Calculated properties

orthorhombic Ca3Au9Al2 (space group Immm) was studied in DFT-r2SCAN, where its mean ε2 over 800–2500 nm (interband only, no Drude term) equals 46.
Within r²SCAN+D3(BJ), monoclinic C2Cl4S2 (space group P2_1/c) (under 1.5 GPa) is found to have an a-axis lattice constant of 6.230 angstrom, a lattice constant b of 5.737 angstrom, a cell parameter along the c axis of 8.945 angstrom, a D_calc of 2.415 g/cm3, a mean nearest-neighbor separation of 1.786 angstrom and a shortest S nearest-neighbour distance of 1.817 angstrom.
Within DFT-r2SCAN, tetragonal Hf2FePtSb2 (space group I-42d) is found to have a density of states effective mass for electrons of 4.6 m0, a NC (300 K) of 2.5e+20 cm⁻³, a gap to the next-higher conduction band of 0.00 eV, a hole effective mass mh* of 1.7 m0, a hole density-of-states effective mass of 4.6 m0 and an effective DOS Nv (T = 300 K) of 2.5e+20 cm⁻³.
Within DFT-r2SCAN, monoclinic FeCo4Ni8 (space group C2/m) is found to have an electric field gradient (EFG) Vzz at iron nuclei of 1.33 ×10²¹ V/m² and an electric field gradient asymmetry η at the iron nucleus of 0.39.
tetragonal niobium phosphide (space group I4_1md) was studied in DFT-r2SCAN, where its pressure coefficient of the highest-frequency mode equals 2.4 cm-1/GPa, its Grüneisen parameter γi of the highest-wavenumber mode equals 1.17, its min. Grüneisen γ (modes ≥ 50 cm-1) equals 1.17 and its volumetric elastic modulus equals 193 GPa. Experimentally, it has a bulk modulus of 207 GPa (synchrotron XRD in a diamond anvil cell).
Within DFT-r2SCAN, Cu4Sn2S2TeSe3 (space group P1) is found to have a maximum phonon frequency at Γ (simulation cell) of 282.9 cm^-1 and an alloy formation enthalpy from the Cmc21 parent compounds Cu2SnSSe2 and Cu2SnSTe2 of 5.948 meV atom⁻¹.
Within DFT-r2SCAN, tetragonal Lu2BiO2 (space group I4/mmm) is found to have a bulk modulus B of 81 GPa.
Within DFT-HSE06, rhombohedral MgB9N (space group R-3m) is found to have a calculated smallest valence-to-conduction band separation at the same k-point of 2.45 eV, a D_calc of 2.62 g/cm3 and a ΔE vs. competing phases of -64 meV atom⁻¹. Experiment gives MgB9N (R-3m) a density of 2.57 g/cm³ (trigonal, X-ray density from lattice parameters).
trigonal La3Cu2GaO9 (space group P-3c1) was studied in r²SCAN+U, where its magnetization M equals 0.0 μB/atom.
monoclinic NaTl3Te2 (space group C2/m) was studied in DFT-HSE06, where its calculated smallest valence-to-conduction band separation at the same k-point equals 1.33 eV.
rhombohedral Sr3FeRhO6 (space group R-3c) was studied in r²SCAN+U, where its calculated smallest valence-to-conduction band separation at the same k-point equals 1.61 eV.
Sb2Br9 (space group P-3m1) was studied in r²SCAN+rVV10, where its L* (CIELAB colour) equals 34, its CIELAB a* equals 12, its CIELAB b* equals -5 and its CIE 1976 a,b chroma equals 13.
ZrBr2Cl6 (space group C2/c) was studied in r²SCAN+rVV10, where its ΔHf equals -1.2 eV/atom.
tetragonal Zr2FeAu (space group P4/mmm) was studied in DFT-r2SCAN, where its DOS at EF with SOC equals 0.71 per eV per atom.
A S substitutional on P (S_{P}) in tetragonal HgP2 (space group P4_32_12) (8b site (0.02, 0.02, 0.63)) was studied in DFT-HSE06, where its transition level ε(+1/-1) measured from the VBM equals 1.41 eV and its transition level ε(+1/-1) measured down from the CBM equals 0.41 eV.
La2Pd2Pt (space group Immm) was studied in DFT-r2SCAN, where its calculated energy gap equals 0.0 eV.
Within DFT-r2SCAN, Ba3SrCa4 (space group I4/mmm) is found to have a ΔHf of 0.0 eV/atom.
Within DFT-r2SCAN, tetragonal V5Cr4Ir (space group P4/mmm) is found to have a d ln M/d ln V of 5.91 and a K of 151 GPa.
Within r²SCAN shifted to the HSE06 gap, tetragonal lanthanum oxyhydride (space group P4/nmm) is found to have a n∞ of 2.05, an electronic part of the relative permittivity (εel) of 4.22, an index of refraction at 589 nm of 2.11, a Δn(λ → ∞) of 0.014, a 589 nm birefringence of 0.019 and an Abbe number Vd of 24.
Within DFT-r2SCAN, ScHfN2 (space group P-3m1) (no spin) is found to have a D_calc of 9.09 g/cm3, a cohesion energy of 7.06 eV/atom and a DOS at the Fermi level of 0.218 per eV per atom.
A B-on-S antisite defect (B_{S}) in orthorhombic CaB4S7 (space group Pmn2_1) (4b lattice site, (x, y, z) = (0.24, 0.84, 0.51), growth limit where this defect forms most easily) was studied in r²SCAN with HSE06 band edges (remark: further charges may be stable), where its formation energy at the VBM for charge state +1 equals 1.76 eV, its formation energy at the VBM for charge state 0 equals 3.10 eV, its formation energy at the VBM for charge state -1 equals 4.05 eV, its formation energy at the VBM for charge state -2 equals 7.06 eV and its formation energy at the VBM for charge state -3 equals 10.79 eV.
The (110) surface of BaLa2Cr2TiO9 (space group Cmmm) (ending in BaO over CrO2, from the bulk band edges) was studied in DFT-HSE06, where its surface ionization potential (IP) equals 3.6 eV.
triclinic C10H15Cl2CrO (space group P-1) was studied in r²SCAN+rVV10, where its me* at 2° from a equals 23 m0.
Within DFT-r2SCAN, hexagonal ZrAgAl (space group P-62m) is found to have a C33 of 174.6 GPa, a C44 of 76.41 GPa, a ν_VRH of 0.292, a longitudinal wave speed cL in a polycrystal of 5.465 km s⁻¹, a transverse elastic wave velocity in the polycrystal of 2.960 km s⁻¹ and a Debye characteristic temperature from elastic data of 370.5 K.
Within r²SCAN with HSE06 band edges, a H interstitial defect (H_{i}) in hexagonal delafossite YCuO2 is found to have a zero-phonon line energy E_ZPL for capture of a hole by the defect with charge -1 of 2.20 eV, a dFC (hole capture, initial charge state -1) of 0.53 eV, a mean phonon energy of the q → q + 1 hole-capture transition with q = -1 of 58 meV, a Huang–Rhys factor S (lower bound, hole capture, q = -1) of 9.1, a classical activation barrier to radiationless hole capture at a centre of charge -1 of 1.33 eV and a peak emission energy Eem for hole capture at charge -1 (if radiative) of 1.67 eV.
Within DFT-r2SCAN, cubic MgCoRhAl (space group F-43m) is found to have a volume of 13 Å³ per atom.
Within MEAM (force field), a (100)-oriented tetragonal CoPd3 surface (space group I4/mmm) (film 5.7 angstroms in thickness) is found to have an E_surf of 1.9 J/m².
Within DFT-r2SCAN, monoclinic Sc2Ir2Ga3 (space group C2/m) is found to have a bulk resistivity times mean free path along the axis where the product is largest of 18.6 ×10⁻¹⁶ Ω m².
Within a fit to the RPA's screening (on r²SCAN's bands), monoclinic Li5MgZnAs3 (space group Cm) is found to have an inverse range of the dielectric screening of 1.15 Å⁻¹.
orthorhombic K2InLiTeSe (space group I2_12_12_1) (using the K2NaLiTeSe cell parameters) was studied in PET-MAD-S 1.6 (machine-learned potential), where its frequency of the lowest Γ-point optical mode (negative values denote imaginary frequencies) equals -107.2 cm^-1.
monoclinic InSiS3 (space group C2/m) was studied in r²SCAN+rVV10, where its average net Bader charge per In atom equals 1.02 e, its average net Bader charge per Si atom equals 2.63 e and its average net Bader charge per S atom equals -1.22 e.
Within DFT-r2SCAN, Mn2CuSnGe (space group Pmma) is found to have a ΔHf of 0.0 eV/atom.